- tetragonal zircon BiVO4, biaxial ε∥ = +0.8%, (100) plane: r2SCAN meta-GGA volume 14.5 A^3/atom [experiment: unstrained BiVO4 (I41/amd): volume = 14.63 Å³/atom (diffraction)]